DFT results

| formula | space group | method | band gap E$_g$ neglecting spin-orbit coupling (r2SCAN) [eV] | expt. |
|---|---|---|---|---|
| Na3 Se4 V1 | P-43m, No. 215 | r2SCAN | 1.83 | - |
| Br2 Ge1 Sr4 Te1 | P2/m, No. 10 | r2SCAN | 0.26 | - |
| Bi1 Br1 Sr4 Te2 | I4/mmm, No. 139 | r2SCAN | 1.29 | - |
| C₃H₃AgN₂O₃S | P2₁/c | r2SCAN | 3.61 | - |
| Ga1 S6 Y3 | Cmc2$_1$, No. 36 | r2SCAN | 2.50 | band gap 2.88 eV (powder, optical absorption edge) |
| H6 Na2 O6 Zr1 | P-3, No. 147 | r2SCAN | 5.70 | - |
| H6 Ir1 K1 Mg1 | P312, No. 149 | r2SCAN | 3.70 | - |
| N2 Sr1 Zr1 | P4/nmm, No. 129 | r2SCAN | 1.70 | - |
| Pd2 S4 Sr1 | P2$_1$/m, No. 11 | r2SCAN | 1.03 | - |
| Ag1 La1 O8 Se2 | P-3m1, No. 164 | r2SCAN | 3.26 | - |
| Ba2 F7 In1 | P2$_1$/c, No. 14 | r2SCAN | 6.08 | - |
| O8 P2 Sn1 Ti1 | P2$_1$/m, No. 11 | r2SCAN | 2.17 | - |